Simulation summary

compound & symmetry & system & method & remark & result & measured \\
\hline
Pt3MnCa2Si4 & #115 & - & r2SCAN & - & Vzz(Ca) 1.19 ×10²¹ V/m²; quadrupole asymmetry parameter for calcium 0.21; abs(CQ) for Ca 1.17 MHz; highest-frequency Ca NQR line 0.250 MHz; Vzz(Mn) 1.27 ×10²¹ V/m² & - \\
WSe2 & P63/mmc & - & HSE06+D3 & - & calculated Eg 1.21 eV & band gap 1.2 eV (2H, bulk, indirect) \\
Sc4PbC2Bi & #187 & - & r2SCAN & - & L* 77; a* value 1; color parameter b* 8; chroma C* 8 & - \\
PbHfV2O8 & P-3m1 & - & HSE06 & - & calculated minimum direct band gap 4.71 eV; calculated band gap with SOC 4.44 eV; calculated lowest direct energy gap with spin–orbit effects 4.56 eV & - \\
A15 Cr3Ge & - & - & SevenNet-0 (machine-learned potential) & - & formation energy from the elements -0.23 eV per atom & - \\
Ni2B & Fddd & - & r2SCAN & - & reflectivity (450 nm) 52 %; reflectivity (550 nm) 58 %; reflectivity (633 nm) 57 %; reflectivity (650 nm) 57 % & - \\
Na3Ba3Sb2Bi & P-62m & - & PET-OMat-S (machine-learned potential) & without LO-TO splitting & highest Γ-point phonon frequency 161 cm^-1 & - \\
CuInSn2O6 & R3 & - & MACE-MPA-0 (machine-learned potential) & - & lowest ω_opt(Γ) (< 0 if imaginary) 79.01 cm^-1 & - \\
VAgCs2S4 & #70 & - & BEEF-vdW & - & average volume per atom 33.5 Å3/atom & volume 30.87 Å³/atom (diffraction) \\
SnCu2Pa & #194 & - & r2SCAN & - & plasma energy 1.67 eV; RMS Fermi velocity 2.15 ×10⁵ m/s; resistivity–mean free path product (ρλ) 50.0 ×10⁻¹⁶ Ω m²; lowest Drude plasma frequency 1.05 eV; largest principal plasma frequency 1.90 eV; ρλ product along the best axis 40.7 ×10⁻¹⁶ Ω m² & - \\
α-CO & P213 & -3.6% uniaxial strain along [001] & HSE06+D3 & - & optical absorption threshold at 10 per micron 7.995 eV; reflectivity at 589 nm 2.139 %; optical constant n at 589 nm 1.343; imaginary refractive index (589 nm) 0.000; optical constant n at 193 nm 1.458; imaginary refractive index (193 nm) 0.000 & CO (P213): refractive index 1.3 (film, at 632.8 nm, 20 K, laser interferometry) \\
GaBAl3N5 & #8 & - & MS-B86bl & - & formation energy from the elements -0.93 eV per atom & - \\